First-principles data

Formula  Space group  Case  Method  Remark  Highest optical phonon frequency at Γ [cm⁻¹]  experiment
GaAlAs2  P3m1, trigonal  uniaxial strain ∥ [0001]: +2.4%  PBEsol  without LO-TO splitting  349  -
α-dilithium oxide  -  +2.25% [001]/[110] shear strain  PBEsol  without LO-TO splitting  539  unstrained Li2O (antifluorite, Fm-3m): highest zone-centre phonon 520 cm⁻¹ (powder, Raman spectroscopy)
GaAs (gallium monoarsenide)  -  pressure: 1 GPa  PBEsol  without LO-TO splitting  272  GaAs (F-43m) at ambient pressure: highest zone-centre phonon 269 cm⁻¹ (far-infrared ellipsometry)
LiTlBeCl6  P1, triclinic  -  r2SCAN+rVV10  without LO-TO splitting  521  -
Rb2KAu3Sb2  R-3m  -  r2SCAN+rVV10  without LO-TO splitting  188  -
zinc-blende beryllium selenide  F-43m, cubic  -  PET-OMAD-S (machine-learned potential)  without LO-TO splitting  507  BeSe (F-43m): highest zone-centre phonon 501 cm⁻¹ (film, Raman scattering)
InN (indium mononitride)  -  pressure: 1.5 GPa  PBEsol  without LO-TO splitting  569  InN (F-43m): highest zone-centre phonon 457 cm⁻¹ (film, Raman scattering)
CaF2-type platinum dialuminide  -  biaxially strained by +3% in the (110) plane  PBE+rVV10L  without LO-TO splitting  291  -
rock-salt strontium monotelluride  Fm-3m, cubic  biaxially strained by +0.8% in the (001) plane  PBEsol  without LO-TO splitting  122  -
CsN2  I4/mmm, tetragonal  -  PET-OMAD-S (machine-learned potential)  without LO-TO splitting  1927  -
PdSeO3 (palladium(II) selenite)  P2_1/m, monoclinic  -  r2SCAN+rVV10  without LO-TO splitting  780  -
Nd3AgSiS7  P6_3, hexagonal  -  r2SCAN+rVV10  without LO-TO splitting  554  -
rock-salt lanthanum monosulphide  -  (001) plane strained biaxially by -2.4%, remaining dimensions unchanged  PET-OMat-S (machine-learned potential)  without LO-TO splitting  285  -
Te6O11Cl2  P21  -  r2SCAN+D4  without LO-TO splitting  813  -
RhAgCu2  P4/mmm, tetragonal  -  MACE-MPA-0 (machine-learned potential)  without LO-TO splitting  215  -
MoSi2-type Ti2Pd  -  biaxially strained by +0.75% in the (001) plane  PBEsol  without LO-TO splitting  314  -